First-principles data

When HfTeSe in Cm, No. 8 is calculated with r²SCAN+rVV10, the atomic volume is 28.5 Å^3/atom.
When LiEuF3 in P63/m is calculated with r²SCAN, the atomic volume is 11.3 Å^3/atom.
We ran WC on Sr in Fm-3m and found that its atomic volume is 47.3 Å^3/atom. In the lab, it shows a volume of 56.32 Å³/atom (diffraction).
When Sn2CsF5 in Fmm2, No. 42 is calculated with r²SCAN+rVV10, the atomic volume is 19.5 Å^3/atom.